Crystal, Symmetry, Theory, Volume [Å³ per atom], measured
Li₂CN₂, No. 139, r2SCAN, 11.6, volume = 11.78 Å³/atom (diffraction)